First-principles data

Q: What does PET-OMAD-S (machine-learned potential) give for ordered GeS₀.₂₅Se₀.₇₅ in P4/mmm, No. 123 (remark: without LO-TO splitting)?
A: The top zone-centre optical mode is 187 1/cm.

Task: estimate the r2SCAN+U result for Bi2MnRuO8 in Cmmm (remark: without LO-TO splitting).
Answer: top zone-centre optical mode 626 1/cm

Task: estimate the r²SCAN result for Pd₉Ti₂V in P4/mmm, No. 123.
Answer: net magnetic moment μ 0.0 μB/atom

Task: estimate the r²SCAN result for Ag₅Al₇Y in Imm2, No. 44.
Answer: imaginary part of the interband dielectric function at 0.5 eV 69, imaginary part of the interband dielectric function at 0.75 eV 47, imaginary part of the interband dielectric function at 1 eV 32, imaginary part of the interband dielectric function at 1.25 eV 31, imaginary part of the interband dielectric function at 1.5 eV 30 and imaginary part of the interband dielectric function at 2 eV 31

Q: What does GGA-PBEsol give for neutral antisite In on the Au sublattice (In_Au) in AuIn₅Sc in P4/mmm, No. 123 (28-atom supercell)?
A: The density of states within about 0.4 eV of the Fermi energy is 0.449 states/eV per atom.

Task: estimate the r2SCAN+D4 result for Se₂Te in P3̄m1, No. 164 (orbitals: Se Te).
Answer: E_exfol 17.7 meV/Å², Se s-orbital character of the VBM in the freestanding monolayer 0.00 %, relative Se-p weight at the valence band edge of the isolated layer 85 %, Te s-orbital character of the VBM in the freestanding monolayer 13 %, relative Te-p weight at the valence band edge of the isolated layer 0.00 % and Se s contribution to the monolayer conduction band minimum 12 %

Q: What does r²SCAN give for Al₅Ba₂Cu₅ in Amm2, No. 38?
A: The free-carrier plasma frequency is 2.74 eV, the vF,rms is 4.16 ×10⁵ m/s, the ρ·λ is 29.0 ×10⁻¹⁶ Ω m², the smallest intraband plasma frequency is 2.60 eV, the largest principal plasma frequency is 2.82 eV and the ρ0λ along the best axis is 27.8 ×10⁻¹⁶ Ω m².

Task: estimate the r²SCAN result for F₅YZn in C2/c, No. 15.
Answer: energy above the convex hull 65 meV per atom, cohesion energy 5.04 eV per atom and theoretical density 4.08 g/cm^3

Q: What does r²SCAN give for a (011̄2)-oriented surface of palmierite-type Ba₃Nb₂O₈ in R3̄m, No. 166?
A: The surface energy per unit area is 0.7 J/m2.

Q: What does r2SCAN+U+rVV10 give for Br₆TiU in C2/m, No. 12?
A: The average volume per atom is 31 A^3/atom.

Task: estimate the r2SCAN+rVV10 result for AuIn₄S₃ in Pmmn, No. 59.
Answer: L* 67, redness (a*) -1, color parameter b* 0.00 and CIELAB chroma C* 1

Q: What does HSE give for AlNi₂O₇Sr₂Y in Ima2, No. 46?
A: The calculated minimum direct band gap is 3.23 eV.

Task: estimate the HSE06+D3(BJ) result for As2OSe2 in C2/m.
Answer: heat of formation -0.4 eV per atom

Q: What does r²SCAN give for Ga₃Ta₅ in I4/mcm, No. 140?
A: The ρ × λ (worst axis) is 21.0 ×10⁻¹⁶ Ω m².

Q: What does r²SCAN give for HfH2S in R3m (at 300 K)?
A: The lattice thermal conductivity κL in the a direction is 32 W m⁻¹ K⁻¹, the lattice thermal conductivity along the b axis is 32 W m⁻¹ K⁻¹ and the lattice thermal conductivity along [001] is 31 W m⁻¹ K⁻¹.

Task: estimate the r2SCAN+U result for FeO in I4/mmm, No. 139.
Answer: average volume per atom 10 A^3/atom
In the lab, FeO (R-3m) shows a volume of 10.04 Å³/atom (12 K, diffraction).

Task: estimate the r2SCAN + spin-orbit coupling result for Ba₅BiO₂Sb in P4/mmm, No. 123 (remark: The undoped crystal's own electrons and holes change the coefficient by 10 μV/K or more up to 10¹⁸ per cm³ at 600 K and up to 10¹⁹ at 900 K, and the second set's often at heavier doping and lower temperature too. Those values, of which some even have their sign reversed, hang on the gap, and on giving electrons and holes the same relaxation time. r2SCAN usually makes a gap too narrow. HSE06 gives these bands a gap of 0.52 eV).
Answer: equilibrium electron-hole pair density of the undoped crystal at 300 K 6.1e+15 cm^-3, equilibrium electron-hole pair density of the undoped crystal at 600 K 5.2e+17 cm^-3 and equilibrium electron-hole pair density of the undoped crystal at 900 K 3.7e+18 cm^-3

Task: estimate the r²SCAN result for Pd₁₂Sc₃Sn in P4/mmm, No. 123.
Answer: Sc 3d PDOS at EF (states/eV/Sc atom) 0.35, Pd 4d PDOS at EF (states/eV/Pd atom) 0.43, Sn 5s PDOS at EF (states/eV/Sn atom) 0.070 and Sn 5p PDOS at EF (states/eV/Sn atom) 0.28

Task: estimate the r²SCAN result for Mg₂Na₁₄O₉ in P3̄, No. 147.
Answer: electronic band gap at the r2SCAN level without SOC 2.55 eV

Task: estimate the r²SCAN result for MoNbRu in P4/nmm, No. 129.
Answer: density of states within about 0.2 eV of the Fermi energy 0.680 states/eV per atom, direction-averaged ωp 4.688 eV, bare in-plane plasma frequency ωp,ab 4.873 eV, ωp ∥ c 4.293 eV, direction-averaged ρλ 10.97 10⁻¹⁶ Ω m² and resistivity–mean free path product in the basal plane 9.872 10⁻¹⁶ Ω m²

Q: What does rVV10 give for a 2D form of BrH₄P in P4/nmm, No. 129 (1 monolayer)?
A: The surface electron affinity (EA) is 2.3 eV.

Q: What does rVV10 give for HfSe₃TeV in P3m1, No. 156?
A: The density of states within about 0.2 eV of the Fermi energy is 0.464 states/eV per atom, the spin polarization P close to the Fermi level is 74.04 %, the Voigt–Reuss–Hill shear modulus is 18.86 GPa, the aggregate Young's modulus Y (VRH) is 47.88 GPa, the elastic stiffness coefficient c11 is 87.74 GPa and the elastic stiffness coefficient c12 is 34.19 GPa.

Q: What does GGA-PBEsol give for ordered Mg₀.₂₅Hg₀.₇₅S in R3m, No. 160 ([11̄00] axis strained uniaxially by +1%)?
A: The ΔE vs. the undeformed cell is 0.340 meV per atom and the uniaxial stress (tension positive) is 0.463 GPa.

Task: estimate the r2SCAN+rVV10 with HSE06 band edges result for F on Te's site in LiAlTe2 in I-42d.
Answer: transition level ε(+/0) measured from the VBM 1.63 eV, transition level ε(+/0) measured down from the CBM 1.46 eV, transition level ε(0/−) measured from the VBM 1.74 eV and transition level ε(0/−) measured down from the CBM 1.34 eV

Q: What does r²SCAN give for a (100)-oriented surface of BaCuSn₂ in Cmcm, No. 63?
A: The surface energy per unit area is 0.7 J/m2.

Q: What does r²SCAN give for Cr2Ni5Ru in Immm?
A: The imaginary part of the interband dielectric function at 0.5 eV is 102, the imaginary part of the interband dielectric function at 0.75 eV is 64, the imaginary part of the interband dielectric function at 1 eV is 54, the imaginary part of the interband dielectric function at 1.25 eV is 52, the imaginary part of the interband dielectric function at 1.5 eV is 44 and the imaginary part of the interband dielectric function at 2 eV is 31.

Task: estimate the HSE result for a N-for-Te substitution (N_Te) in AgAl₃As₂Te₂ in P4̄m2, No. 115.
Answer: transition level ε(0/−) measured from the VBM 0.09 eV and transition level ε(0/−) measured down from the CBM 1.44 eV

Q: What does r2SCAN shifted to the HSE06 gap give for AsBaGaO in P6₃mc, No. 186?
A: The long-wavelength refractive index is 2.70, the electronic contribution to the dielectric constant is 7.31, the 589 nm refractive index is 2.94, the static electronic birefringence is 0.623, the birefringence (λ = 589 nm) is 0.816 and the threshold energy for direct absorption of 1 per micrometer is 1.74 eV.

Q: What does r2SCAN+rVV10 give for a (0001)-oriented surface of Bi₂Se₄Sn in R3̄m, No. 166?
A: The surface energy per unit area is 0.1 J/m2.

Q: What does r2SCAN+U shifted to the HSE06 gap give for NaV2O5 in Pmmn?
A: The long-wavelength refractive index is 2.47, the electronic contribution to the dielectric constant is 6.12, the static electronic birefringence is 0.996, the birefringence (λ = 589 nm) is 2.258 and the threshold energy for direct absorption of 1 per micrometer is 1.55 eV.
As measured, it has an electronic permittivity of 3.9 (single crystal, along c, 300 K, oscillator fit to infrared reflectivity).

Task: estimate the r²SCAN result for Al₂Rh in Fd3̄m, No. 227.
Answer: ħω_p (intraband, unscreened) 3.86 eV, position of the lowest plasmon resonance 19.65 eV, total solar absorptance of an opaque surface 46 %, visible light transmittance of a 10 nm film 21 % and avg. Im ε_inter for λ from 800 to 2500 nm 19

Q: What does r2SCAN+rVV10 give for cubic TiC(100) on α-Mg₃Sb₂(101̄1) (remark: this method failed a lab check: work of separation)?
A: The interfacial work of separation is 0.842 J/m2.